compound	formation enthalpy (lab-measured) [kJ/mol]
Mn3N1.95 (I4/mmm)	-193
Na2MoO4 (Fd-3m)	-1470
CdSe (P63mc, 298 K)	-144
UN (Fm-3m, by oxide melt solution calorimetry)	-289